compound; symmetry; system; functional; average volume per atom [A^3/atom]; experiment
Au2 Cd1 Zr1; No. 225; -; r2SCAN meta-GGA; 19.0; -
GeSiC; P3m1; -2% uniaxial strain along [0001]; GGA-PBEsol; 13.8; -
As2 Ba1; No. 11; -; AM05; 28.6; As2 Ba1 (Pc): volume = 28.99 Å³/atom (diffraction)
Ag1 O2 Rb5 Te1; No. 123; -; GGA-PBEsol; 33.2; -